Calculated properties

When CaBiF7 (space group P2_1) is calculated with DFT (r2SCAN), the heat of formation is -2.74 eV atom⁻¹.
We ran r2SCAN0 on Fr2NaLaCl6 (space group P-3m1) and found that its calculated min. direct gap is 7.24 eV, its density is 3.90 g/cm³ and its E_compound − E_competing phases is 47 meV/atom.
When ordered HgSe0.25S0.75 (space group Pm) is calculated with hybrid DFT (HSE06), the calculated bandgap is 2.07 eV.
When Y(NH2)3 (space group R3c) is calculated with the Bethe-Salpeter equation (on r2SCAN's bands), the BSE binding energy of the lowest singlet exciton is 0.690 eV, the first bright exciton energy above S1 is 0.000 meV, the splitting between the lowest singlet and the first non-dark singlet is 0.000 meV, the total oscillator strength of the first bright excitonic transition is 2.45 per nm³, the lowest bright exciton oscillator strength for optimally polarised light is 7.3 per nm³ and the exciton singlet–triplet splitting is 95.3 meV.
We ran r2SCAN+rVV10 on CrSF (space group Pmmn) and found that its volume per atom is 15.3 Å3/atom.
We ran DFT (r2SCAN) on Y3Co3Ga8 (space group Immm) and found that its density is 6.97 g/cm³, its E_compound − E_competing phases is 45 meV/atom, its atomisation energy per atom is 4.03 eV atom⁻¹ and its DOS at the Fermi level is 0.33 per eV per atom.
We ran DFT (PBE) on ThGe (space group Fm-3m) and found that its density is 8.99 g/cm³, its E_compound − E_competing phases is -80 meV/atom, its atomisation energy per atom is 5.78 eV atom⁻¹ and its DOS at the Fermi level is 0.32 per eV per atom. When it is measured, the density is 9.15 g/cm³ (NaCl type, pycnometry).
We ran hybrid DFT (HSE06) on Si(NH2)2 (space group Cmc2_1) and found that its calculated min. direct gap is 2.32 eV.
We ran DFT (r2SCAN) on Sr2SbTe (space group C2/m) and found that its density is 4.83 g/cm³, its E_compound − E_competing phases is 59 meV/atom and its atomisation energy per atom is 3.65 eV atom⁻¹.
When ordered Ba0.2Sr0.8O (space group I4/mmm) is calculated with r2SCAN+rVV10, the heat of formation is -2.97 eV atom⁻¹.
When ordered Mg0.5Zn0.5Te (space group P-4m2) (under biaxial strain of +1% in the (001) plane, other dimensions fixed) is calculated with DFT (PBEsol), the electron band mass is 0.12 m₀.
We ran revTPSS on InAl2P2As (space group I-4m2) ((001) biaxial strain, ε = -1.5%) and found that its volume per atom is 22.7 Å3/atom.
When Ba3CaMoO7 (space group P2_1/m) (gap: G0W0, wavelength: 589, thickness: 500) is calculated with r2SCAN with independent particles and G0W0's gap, at 589 nm, the index of refraction at λ = 589 nm (if hν is below the direct bandgap) is 2.11 and the double refraction at 589 nm (if that is longer than the direct-gap wavelength) is 0.027.
When Cs2CeCl6 (space group P-3m1) is calculated with the RPA on the volume (on PBEsol's orbitals), the equilibrium volume V0 within the random phase approximation (RPA) is 31.65 Å3/atom. In the lab, it shows a volume of 32.48 Å³/atom (diffraction).
We ran DFT (PBE) on antifluorite Rb2O (space group Fm-3m) and found that its volume per atom is 27.1 Å3/atom. Measurements on Rb2O (Fm-3m) find a volume of 25.52 Å³/atom (diffraction).
We ran DFT (LDA) on Bi2Ge2Te5 (space group P-3m1) and found that its magnetic moment per atom is 0.00 μ_B/atom.